DFT results

SrIrPtAl5 (Imm2)
functional: DFT (r2SCAN)
Vzz(Sr): 7.92 ×10²¹ V/m²
EFG asymmetry parameter η at the Sr site: 0.25
Sr quadrupolar coupling constant CQ (absolute value): 58.4 MHz
highest zero-field quadrupole resonance frequency of the Sr nuclei: 9.68 MHz

RbBiMnSe3 (P21/m)
functional: r2SCAN+rVV10 shifted to the HSE06 gap
refractive index (589 nm, 26° from c): 2.61
n(589 nm) at 42° from the a axis: 3.01
refractive index n along [010] at λ = 589 nm: 3.05

MgZrPt (Pnma)
functional: DFT (r2SCAN)
formation energy from the elements: -0.86 eV atom⁻¹

Y6Au5Sn (Cmmm)
functional: DFT (r2SCAN)
number of electrons in occupied 4d states per Y atom: 2.1
normalized first moment of the occupied Y 4d projected density of states about EF: -2.66 eV
number of electrons in occupied 5d states per Au atom: 9.6
normalized first moment of the occupied Au 5d projected density of states about EF: -5.04 eV
number of electrons in occupied 5s states per Sn atom: 1.4
normalized first moment of the occupied Sn 5s projected density of states about EF: -7.84 eV

SrSnO3 (C2/m)
functional: DFT (PBEsol)
lowest optical-branch frequency at the BZ center (negative for an imaginary mode): 92.74 1/cm
average lattice thermal conductivity at 300 K: 5.891 W/m·K
isotropic average of the lattice thermal conductivity tensor at 300 K in the absence of isotopic disorder: 5.912 W/m·K
experiment: SrSnO3 (Pnma): thermal conductivity = 4.5 W/(m K) (polycrystal, 295 K)

LiSrEuPoO6 (Pc)
functional: DFT (r2SCAN)
calculated smallest direct band-gap energy Eg,dir: 0.56 eV
calculated fundamental gap including spin–orbit effects: 0.54 eV

LaZrSe3 (Cmcm)
functional: r2SCAN+rVV10
average interband ε₂ between 800 and 2500 nm: 5.2

BaAg2S2 (Pnma)
functional: DFT (r2SCAN)
b-axis hole effective mass: 0.32 m_0
a-axis hole mass mh,a: 1.6 m_0
hole effective mass along [001]: 2.1 m_0

ZrPdAl (Pnma)
functional: DFT (r2SCAN)
free-carrier plasma frequency: 2.61 eV
square root of the mean-square Fermi velocity: 2.70 ×10⁵ m/s
ρ0 × λ: 21.1 ×10⁻¹⁶ Ω m²
ħω_p,min: 2.15 eV
maximum plasma frequency: 3.05 eV
ρλ product along the best axis: 15.9 ×10⁻¹⁶ Ω m²

CuCrW2O8 (C2/c)
functional: r2SCAN+U shifted to the HSE06 gap
calculated E_onset − Eg: 0.12 eV
lowest photon energy with direct absorption coefficient α_dir ≥ 10 μm⁻¹: 1.89 eV
α_direct at λ = 589 nm: 15 per μm
maximum theoretical PV efficiency for a 0.5-micrometer-thick absorber (direct absorption only): 25.5 %

ErZn3P3 (P63/mmc)
functional: DFT (r2SCAN)
shortest Zn–P distance: 2.28 angstrom
shortest Er–P distance: 2.82 angstrom

BaPtF (R-3m)
functional: r2SCAN with spin–orbit coupling
remark: The undoped crystal's own electrons and holes change the coefficient by 10 μV/K or more up to 10¹⁹ per cm³ at 600 K and up to 10²⁰ at 900 K, and the second set's often at heavier doping and lower temperature too. Those values, of which some even have their sign reversed, hang on the gap, and on giving electrons and holes the same relaxation time. r2SCAN usually makes a gap too narrow. HSE06 gives these bands a gap of 0.75 eV
thermoelectric power of the undoped crystal at 300 K: -601 uV/K
thermoelectric power of the undoped crystal at 600 K: -292 uV/K
thermoelectric power of the undoped crystal at 900 K: -206 uV/K

anatase TiO2, +1.5% uniaxial strain along [110]
functional: DFT (PBEsol)
calculated energy band gap: 2.05 eV
experiment: unstrained TiO2 (I41/amd): optical gap = 3.2 eV (the edge, not the first allowed direct transition, at room temperature, by optical absorption)

Y2Nb4Ga3C3 (C2/c)
functional: DFT (r2SCAN)
normalized first moment of the occupied Ga 4p projected density of states about EF: -2.95 eV
number of electrons in occupied 2p states per C atom: 3.1
normalized first moment of the occupied C 2p projected density of states about EF: -3.91 eV

Mg2PdIn (P4/mmm)
functional: DFT (r2SCAN)
Pd 4d projected DOS at the Fermi level (states/eV per Pd atom): 0.094
In 5s projected DOS at the Fermi level (states/eV per In atom): 0.087
In 5p projected DOS at the Fermi level (states/eV per In atom): 0.41

ZrC5H5Br3 (P-1), n-type conduction
functional: r2SCAN with spin–orbit coupling
remark: The electrons are so heavy that they may hop rather than move in bands, which the calculation assumes
Seebeck coefficient S at T = 300 K and doping concentration 1e+18 cm⁻³: -757 uV/K
Seebeck coefficient S at T = 300 K and doping concentration 1e+19 cm⁻³: -559 uV/K
Seebeck coefficient S at T = 300 K and doping concentration 1e+20 cm⁻³: -360 uV/K
Seebeck coefficient S at T = 300 K and doping concentration 1e+21 cm⁻³: -158 uV/K

CsBiBrF3 (C2/m)
functional: DFT (r2SCAN)
r2SCAN Eg w/o SOC: 4.27 eV

Ta4Fe7Ge6 (Im-3m)
functional: DFT (r2SCAN)
Ge quadrupolar coupling constant CQ (absolute value): 15.5 MHz
highest zero-field quadrupole resonance frequency of the Ge nuclei: 2.58 MHz

Cs5AuO2Se (P4/mmm)
functional: DFT (r2SCAN)
electron band mass: 1.01 m_0

CaCdSe2 (R-3m)
functional: hybrid DFT (HSE06)
calculated energy band gap: 2.53 eV

Na3MgHP2O8 (P-1)
functional: DFT (r2SCAN)
shortest H–O distance: 1.20 angstrom
shortest P–O distance: 1.52 angstrom
shortest Mg–O distance: 2.03 angstrom
shortest Na–O distance: 2.29 angstrom

Hf2Zr2C3 (C2/m)
functional: DFT (r2SCAN)
formation energy from the elements: -0.95 eV atom⁻¹

Mn3OF8 (Cc)
functional: r2SCAN+U
300 K effective density of valence-band states NV: 2.4e+20 per cm³
splitting between the top valence band and the next same-spin band: 0.01 eV
energy offset to the valence-band maximum of the other spin channel: 1.03 eV

Mn5Te8 (P-3m1)
functional: r2SCAN with spin–orbit coupling
magnetocrystalline anisotropy constant: 3.27 MJ/m³
E_MCA: 1.4 meV per magnetic atom
μ₀H_K: 13 T
hardness parameter κ: 3.09
upper bound on (BH)_max: 86 kJ/m³
total spin magnetisation (μ₀M_spin): 0.66 T